Computed values

| Compound | Symmetry | Case | Method | Volume per atom [Å³ per atom] | measured |
|---|---|---|---|---|---|
| WMo2Ru5 | Fmm2 | - | HSE06 | 14.1 | - |
| calcium indate | I4/mmm, tetragonal | - | r2SCAN | 13.1 | - |
| Pt2GeSn | Fdd2, orthorhombic | - | PBEsol | 18.4 | - |
| LiSr2TcH6 | P-3m1 | - | r2SCAN | 12.0 | - |
| MgCuP2O7 | P21/c, monoclinic | - | r2SCAN+U | 10.8 | - |
| tetragonal yttrium oxychloride | P4/nmm, tetragonal | - | PBEsol | 16.3 | volume 16.75 Å³/atom (diffraction) |
| RbV2IO8 | C2/m | - | r2SCAN | 17.4 | - |
| SrMg2Au2Sn2 | R-3m | - | PBEsol | 23.2 | - |
| magnesium niobium nitride (MgNb2N4) | R-3m, rhombohedral | - | r2SCAN | 10.4 | - |
| CsAgC2 | P42/mmc | - | TM | 28.7 | - |
| KAg2NpCl8 | P-1 | - | r2SCAN+rVV10 | 27.1 | - |
| PtV2Se6 | C2/m | - | r2SCAN+rVV10 | 20.8 | - |
| gallium aluminum phosphide (Ga2Al3P5) | Cm, monoclinic | - | PET-OMAD-S (machine-learned potential) | 20.3 | - |
| cesium lanthanum zinc bromide (CsLaZn2Br8) | R-3, rhombohedral | - | r2SCAN+rVV10 | 33.0 | - |
| lithium lanthanum aluminum selenide (LiLa6Al3Se14) | P3, trigonal | - | r2SCAN | 26.0 | - |
| Al2GeSe | I-42d, tetragonal | at 4 GPa | PET-OMAD-S (machine-learned potential) | 22.3 | - |